Formula; Symmetry; Case; Functional; Result; observed
chalcopyrite AgAlS2; -; -; r²SCAN; computed band gap 2.50 eV; band gap 3.13 eV (single crystal, room-temperature gap)
AlBa2S5Sn; Cmc2_1; 119Sn Mössbauer spectrum; r2SCAN+rVV10; "Sn Mössbauer isomer shift with respect to CaSnO3 or SnO2 2.63 mm/s; quadrupole splitting ΔEQ of Sn 0.62 mm/s; electric field gradient Vzz at Sn -7.31 ×10²¹ V/m²; EFG asymmetry parameter η at the Sn site 0.35"; -